First-principles data

With hybrid DFT (HSE06), we obtain for ScTl₂LiCl₆ (Fm-3m, no. 225) a calculated E_g (direct) of 5.28 eV.
Calculations on WNb₂HTe₆ (Cm, no. 8) with DFT (r2SCAN) yield an E_compound − E_competing phases of 13 meV/atom.
Calculations on Pt₃PdK₂O₆ (R-3m, no. 166) with r2SCAN+rVV10 yield a density of 7.15 g/cm3 and a cohesive energy of 4.34 eV/atom.
With DFT (r2SCAN), we obtain for Sc5GaN6 (C2/m) (on the lattice of Sc5InN6) a calculated smallest valence-to-conduction band gap at the same k-point of 1.203 eV.
With HSE03, we obtain for SbAsFeGaO₆ (R3, no. 146) (1 + 1 superlattice) (remark: not the ground state) a highest spin magnetic moment among all atomic sites of 4.173 Bohr magnetons.
Calculations on CdRh₂La₂ (P4/mbm, no. 127) with r2SCAN+rVV10 yield a cell volume per atom of 22.9 Å3/atom.
Calculations on antiperovskite Sr3NSb (Pm-3m) (+0.8% biaxial strain in the (111) plane) with DFT (LDA) (remark: doubtful: the gap is so narrow that the bands may be crossed or inverted) yield a calculated band gap of 0.06 eV. In the lab, unstrained Sr3NSb (Pm-3m) shows a band gap of 1.15 eV (powder, diffuse reflectance).
With r2SCAN+rVV10, we obtain for Al₄Ba₅Si₄H₆ (R-3m, no. 166) a calculated E_g (direct) of 0.32 eV.
Calculations on La₂K₃Sb₃ (Cmcm, no. 63) with r2SCAN+rVV10 yield a density of 3.73 g/cm3, an E_compound − E_competing phases of 223 meV/atom and a cohesive energy of 3.26 eV/atom.
With DFT (r2SCAN), we obtain for Be₂Pd₂Rh (I4/mmm, no. 139) a cell volume per atom of 11.7 Å3/atom.
Calculations on Tl2In2Te3 (R-3m) with DFT (r2SCAN) yield a cell volume per atom of 37.5 Å3/atom.
Calculations on AlB2-type ScB₂ (P6/mmm, no. 191) (at 6 GPa) with DFT (r2SCAN) yield a cell volume per atom of 9.8 Å3/atom. Measurements on ScB2 (P6/mmm) at ambient pressure find a volume of 10.08 Å³/atom (diffraction).